First-principles data

* cadmium selenide (111)A (F-43m) deposited on GST(0001) (P-3m1): r²SCAN+rVV10 with HSE06 band edges barrier height for holes going from CdSe to Ge2Sb2Te5 -0.403 eV, barrier height for electrons going from Ge2Sb2Te5 to CdSe 0.654 eV
* orthorhombic SiP [Cmc2_1]: PBE0 computed electronic band gap 3.1 eV [observed: band gap = 1.71 eV]
* SnHgSe2 [R3m], neutral missing Se atom (next to 3 Hg), cell size N_atoms = 28: HSE06+D3(BJ) computed widest band gap in the vicinity of the Fermi level 0.411 eV, computed E_LUMO − E_HOMO 0.411 eV
* NbP2 [C2/m], -0.5% (001) biaxial strain: GGA-PBEsol E(ε) − E(0) 0.801 meV atom⁻¹, mean biaxial stress (tension positive) -1.629 GPa
* amorphous Ge25Ga19Se46Te10: r²SCAN+rVV10 (remark: a learned potential made the glass) electronic contribution to the dielectric constant 10.6, ε_static 18.6
* NiPt2CuGe4 [P2/m]: r²SCAN+rVV10 shear modulus μ 53.2 GPa, Young modulus 143 GPa
* Al0.57Si0.33Y0.1Ox glass: r²SCAN+rVV10 (remark: a learned potential made the glass) specific heat capacity in the harmonic approximation at 500 K 0.903 J/(g K), specific heat capacity in the harmonic approximation at 600 K 0.953 J/(g K)
* BaSrLaTaO6 [Cm]: mBEEF (remark: doubtful) orientationally averaged effective hole mass (harmonic average) 4.063 m0
* Ba6As3O2 [I4/mmm]: r²SCAN+rVV10 11 component of the elastic stiffness tensor in Voigt notation 59.9 GPa, 12 component of the elastic stiffness tensor in Voigt notation 37.3 GPa, 13 component of the elastic stiffness tensor in Voigt notation 27.2 GPa, 33 component of the elastic stiffness tensor in Voigt notation 69.5 GPa, 44 component of the elastic stiffness tensor in Voigt notation 13.7 GPa, 66 component of the elastic stiffness tensor in Voigt notation 26.8 GPa
* Ca5PaN5 [C2/m]: r²SCAN energy separation between the two highest valence bands 0.06 eV
* Fd-3m YRh2(111) on Pm-3m Cu3Au(111): r²SCAN+rVV10 ideal work of separation 3.26 J m-2, shortest interfacial contact distance 2.61 angstrom, contact potential V_c -1.36 eV
* zinc blende InP (110) surface [F-43m]: the study of adsorption in HSE06+D4 (starting from r²SCAN+rVV10's structures) adsorption energy ΔE_O calculated with HSE06+D4 1.04 eV, adsorption energy ΔE_S calculated with HSE06+D4 0.09 eV, HSE06-D4 adsorption energy of O relative to that of S 0.95 eV
* CuGe13Si17P [Pm]: r²SCAN Cu–P nearest-neighbor distance 2.22 angstrom, Si–P nearest-neighbor distance 2.22 angstrom, Cu–Si nearest-neighbor distance 2.27 angstrom, Ge–P nearest-neighbor distance 2.31 angstrom, closest Si–Si contact distance 2.34 angstrom, Ge–Si nearest-neighbor distance 2.38 angstrom
* Li4Fe3Sb(PO4)4 [P1]: r²SCAN+U Sb magnetic moment -0.10 μ_B
* Sc6AuIn5 [Cmmm]: r²SCAN 44 component of the elastic stiffness tensor in Voigt notation 56.5 GPa, 55 component of the elastic stiffness tensor in Voigt notation 57.9 GPa, 66 component of the elastic stiffness tensor in Voigt notation 29.0 GPa
* MgCuZn3 [Cmcm]: r²SCAN computed electronic band gap 0.0 eV
* cadmium selenide (110) (F-43m) deposited on copper gallium telluride (110) (I-42d): HSE (remark: this method missed its lab check) barrier height for electrons going from CuGaTe2 to CdSe -1.01 eV
* CaF2-type PtAl2, 600 K: r²SCAN third-order force as a percentage of the second-order force for classical thermal displacements 29, four-phonon scattering as a percentage of all scattering of heat-carrying phonons 26, tunnelling contribution as a percentage of thermal conductivity 2
* BaSr2Cd3O6 [C2]: HSE computed lowest direct band-gap energy E_dir 2.846 eV
* C6H14N8O10S [C2/c]: r²SCAN+rVV10 m*_DOS (electrons) 12 m0, N_c at room temperature 1e+21 per cm³, energy offset of the second conduction band from the first 0.00 eV, effective mass (holes) 4.6 m0, density-of-states mass m_d* for holes 6.7 m0, effective valence band density of states (300 K) 4.4e+20 per cm³
* Pt5Au [C2/m]: r²SCAN imaginary dielectric function ε_2 (interband only) at 0.5 eV 163, imaginary dielectric function ε_2 (interband only) at 0.75 eV 82, imaginary dielectric function ε_2 (interband only) at 1 eV 52, imaginary dielectric function ε_2 (interband only) at 1.25 eV 35, imaginary dielectric function ε_2 (interband only) at 1.5 eV 28, imaginary dielectric function ε_2 (interband only) at 2 eV 19
* Pd4AuCuSn4 [Pm]: BEEF-vdW formation energy from the elements -0.3 eV per atom
* MgAgCu2 [I-4m2], (100) surface, 9.6 Å film: MACE-MPA-0 (machine-learned potential) E_surf 1.0 J m-2
* Li2BiSbTe4 [P2/m]: r²SCAN+D3(BJ) lowest optical phonon frequency at Γ (imaginary shown as negative) 33.58 1/cm
* Ag3Mg2SbO6 [P3112]: r²SCAN Fröhlich polaron constant α of conduction electrons 0.868, electron polaron binding energy 55 meV, polaronic electron mass 0.52 m0, effective longitudinal optical phonon frequency 64 meV
* ordered Hf0.5Ti0.5Ge [R-3m]: GGA-PBEsol C13 112.0 GPa, C33 133.5 GPa, C44 86.55 GPa, polarization-averaged intraband plasma energy 2.419 eV, free-carrier plasma energy in the ab plane 2.247 eV, ω_p ∥ c 2.731 eV
* Tb2Mn3Cu9P7 [P-6]: r²SCAN electric field gradient V_zz at Mn -1.09 ×10²¹ V/m², asymmetry parameter of the electric field gradient at Mn 0.68, absolute value of the nuclear quadrupole coupling constant of manganese 8.69 MHz, highest nuclear quadrupole resonance frequency of manganese 2.42 MHz
* Y3Zn4Ga2 [C2/m]: r²SCAN width of the photon-energy range with hyperbolic dispersion 0.00 eV, average interband contribution to Im(ε) in the 800–2500 nm range 27
* SrBiO2(NO3) [Cm]: r²SCAN shifted to the HSE06 gap energy at which direct absorption first reaches 1 per micrometre 3.51 eV, computed absorption onset relative to the band gap 0.24 eV, energy at which direct absorption first reaches 10 per micrometre 5.17 eV, absorption coefficient at 589 nm from direct transitions 0.00 per μm, ideal PCE at 0.5 μm absorber thickness (direct transitions only) 1.1 %
* Sr2Pd4ZnSb3 [P-4m2]: r²SCAN average Bader volume of Sr 19.3 Å^3, average Bader volume of Pd 22.7 Å^3, average Bader volume of Zn 16.8 Å^3, average Bader volume of Sb 26.0 Å^3
* Y4IrCu3 [Pmm2]: r²SCAN theoretical density 7.12 g/cm^3, decomposition energy ΔE_d (compound minus competing phases) 9 meV atom⁻¹, cohesive energy E_c 4.84 eV per atom, D(E_F) 0.65 per eV per atom
* KH2I [P21/m]: DD-r²SCANH computed electronic band gap 7.4 eV